Calculated properties

r²SCAN predicts that monoclinic LaCOB in Cm, No. 8 has a static dielectric constant κ of 11.4. Measurements on it find a static permittivity of 14.3 (along b, free permittivity ε22).

r²SCAN predicts that orthorhombic GePdZr in Pnma, No. 62 has a u_rms(Zr) along a at 298 K of 0.063 angstrom, a root-mean-square displacement of zirconium atoms along b at 298 K of 0.069 angstrom, a root-mean-square displacement of zirconium along the c axis at 298 K of 0.065 angstrom, a u_rms(Pd) along a at 298 K of 0.074 angstrom, a root-mean-square displacement of palladium atoms along b at 298 K of 0.072 angstrom and a root-mean-square displacement of palladium along the c axis at 298 K of 0.069 angstrom.

PET-OMAD-S (machine-learned potential) gives tetragonal AgAl3Ga3Sr in P4mm, No. 99 (under biaxial strain of -1% in the (100) plane) a strain energy E_s of 1.396 meV per atom and a mean in-plane stress σ_∥ (positive = tensile) of -1.160 GPa.

PET-OMat-S (machine-learned potential) predicts that tetragonal Al2InP2Sb in I-4m2, No. 119 (at 2 gigapascals) has an atomic volume of 24.8 A^3/atom.